First-principles data

fcc elemental lithium / PBE (remark: doubtful) / heat-capacity-weighted average of the mode Grüneisen parameters at room temperature 0.864 [experiment: Li (Im-3m): Grüneisen parameter 0.95 (295 K, from measured thermal expansion and compressibility)]
sodium lithium sulfide NaLiS in #216 / PBE (remark: doubtful) / heat-capacity-weighted average of the mode Grüneisen parameters at room temperature 1.666